compound & symmetry & case & theory & remark & result & experiment \\
\hline
Fr₂KAs & P6₃/mmc, hexagonal & - & r²SCAN+rVV10 & - & Vzz at the As nucleus 3.05 ×10²¹ V/m²; asymmetry parameter of the electric field gradient at As 0.00; absolute value of the nuclear quadrupole coupling constant of arsenic 22.9 MHz; highest ν_NQR(As) 11.5 MHz & - \\
glassy hafnium barium lanthanum oxide (Ba/(Hf+Ba+La) = 0.18, La/(Hf+Ba+La) = 0.15) & - & - & r²SCAN with HSE06's shift & a learned potential made the glass & calculated Eg (Tauc) 5.484 eV; index of refraction at 633 nm 1.999 & - \\
film of cubic antiperovskite Ca₃PN (110) on rhombohedral aluminum fluoride (101̄4) & - & - & r²SCAN+rVV10 with HSE06 band edges & - & ΔEv (Ca₃PN relative to AlF₃) 8.11 eV; ΔEc (Ca₃PN relative to AlF₃) -1.02 eV & - \\
CsRb₂AuO & P4/mmm, tetragonal & - & r²SCAN+rVV10 & - & density of states at the Fermi level with spin-orbit coupling 0.16 per eV per atom & - \\
Zn2P2S6 & C2/m & - & r²SCAN+rVV10 & - & modulus of rigidity 20.8 GPa; Young modulus 52.4 GPa; Poisson ratio (ν) 0.26; ρ 3.23 g/cm^3; inverse volume compressibility 27.9 GPa; Ranganathan–Ostoja-Starzewski anisotropy index 5.4 & density = 3.207 g/cm³ (monoclinic, calculated from lattice parameters, X-ray) \\
Mg₁₄MnTiO₁₆ & Pmmm, orthorhombic & - & r²SCAN+U & - & mean atomic volume 9.6 Å^3/atom & - \\
Sc₆SbP₂S₃ & C2/m, monoclinic & - & DFT-r2SCAN & - & absorption cross section per unit volume of a small sphere in water from 400 to 700 nm 15 μm²/μm³; absorption cross section per unit volume of a small sphere in water from 700 to 1350 nm 16 μm²/μm³ & - \\
CsKNaSb & P-3m1 & - & DFT-HSE06 & - & lowest zone-center optical phonon frequency (negative if imaginary) 34.58 cm-1 & - \\
Na2Ni2CoO6 & C2/m & - & DFT-HSE06 & - & calculated E_gap 2.30 eV & - \\
strontium aluminate & P2₁/m, monoclinic & - & DFT-HSE06 & - & calculated E_gap 6.38 eV & SrAl2O4 (P21): optical gap = 6.5 eV (onset of fundamental absorption in VUV spectra) \\
Ta3Pt4 & I4/mmm & - & DFT-HSE06 & - & lowest zone-center optical phonon frequency (negative if imaginary) 74.05 cm-1 & - \\
Sc₅Ga₄ & C2/m, monoclinic & - & DFT (LDA) & - & mean atomic volume 18.3 Å^3/atom & - \\
YPd₂Al₂ & I4/mmm, tetragonal & - & DFT-r2SCAN & - & CIELAB lightness L* 87; color coordinate a* -2; b* coordinate in CIELAB colour space 26; chroma C* 26 & - \\
NaSr₁₅Ir₈Ta₈O₄₈(1 0 0) surface & I4̄, tetragonal & - & DFT-r2SCAN & - & E_surf 1.59 J/m^2 & - \\
Tl3SeF & P21/m & - & r²SCAN+rVV10 & - & electron effective mass in a direction tilted 2 degrees from the a axis 0.18 mₑ; me*[010] 0.25 mₑ; electron effective mass in a direction tilted 2 degrees from the perpendicular to the ab plane 0.53 mₑ & - \\
Na₂TiSb₂S₆ & C2/m, monoclinic & - & r²SCAN shifted to the HSE06 gap & - & real part of the refractive index for E ∥ a at 589 nm 1.54; refractive index for 589 nm light polarised parallel to the b-axis 1.65; RI (λ = 589 nm, ⊥ ab plane) 2.77 & - \\
SrGe₂Sb₂ & C2/m, monoclinic & - & N12 & - & G_Hill 27.55 GPa; E_Hill 67.28 GPa; Poisson's ratio (Hill) 0.221; longitudinal sound speed in the polycrystalline material 3.647 km/s; shear sound speed (polycrystalline) 2.182 km/s; elastic-constant Debye temperature TD 238.6 K & - \\
In₂Te₂S & Imm2, orthorhombic & n-type carriers & r²SCAN+SOC & - & S at carrier concentration 1e+18 cm⁻³ and T = 900 K -551 uV/K; S at carrier concentration 1e+19 cm⁻³ and T = 900 K -364 uV/K; S at carrier concentration 1e+20 cm⁻³ and T = 900 K -222 uV/K; S at carrier concentration 1e+21 cm⁻³ and T = 900 K -100 uV/K & - \\
CsHoZnTe₃ & Cmcm, orthorhombic & - & DFT-r2SCAN & - & r2SCAN-BTE phonon thermal conductivity at 300 K, maximised over all directions 1.50 W m⁻¹ K⁻¹ & - \\
Cs2BaSrTe2F2 & P4mm & at 4.5 GPa & GW (G0W0 from HSE06) & - & calculated E_gap 2.60 eV & - \\
Au₂Se & P4/nmm, tetragonal & - & r²SCAN+rVV10 & - & mean atomic volume 24.0 Å^3/atom & - \\
TeO3 & C2/m & - & r²SCAN+rVV10 & - & average on-site force constant of Te 719 N/m; average on-site force constant of O 257 N/m & - \\
WO3 & Pm-3m & holes & HSE06+SOC & - & maximum PF/τ at 300 K 44 ×10¹⁰ W/(m K² s); maximum PF/τ at 600 K 77 ×10¹⁰ W/(m K² s); maximum PF/τ at 900 K 100 ×10¹⁰ W/(m K² s) & - \\
AgPd₂S₃ & P3̄m1, trigonal & - & DFT-r2SCAN & - & magnetic moment 0.00 μB per atom & - \\